Calculated properties

Within r2SCAN+rVV10, Sr2SnSb4 (space group P-4m2) is found to have an absorptive part of the interband relative permittivity at 0.5 eV of 11, an absorptive part of the interband relative permittivity at 0.75 eV of 10, an absorptive part of the interband relative permittivity at 1 eV of 9.8, an absorptive part of the interband relative permittivity at 1.25 eV of 7.0, an absorptive part of the interband relative permittivity at 1.5 eV of 8.4 and an absorptive part of the interband relative permittivity at 2 eV of 8.5.
Measurements on GaTe (C2/m) find a band gap of 1.65 eV (room-temperature photoluminescence peak). monoclinic gallium monotelluride was studied in HSE06, where its computed band-gap energy equals 1.68 eV.
Cu2Li2NaO4 (space group C2/m, no. 12) was studied in r2SCAN, where its C11 equals 168 GPa, its C12 equals 70.7 GPa, its C13 equals 47.0 GPa, its C22 equals 320 GPa, its C23 equals 33.4 GPa and its C33 equals 77.7 GPa.
Within r2SCAN, Cu3Ba2LiSb4 (space group P-4m2, no. 115) is found to have a mean atomic volume of 24.2 A^3/atom.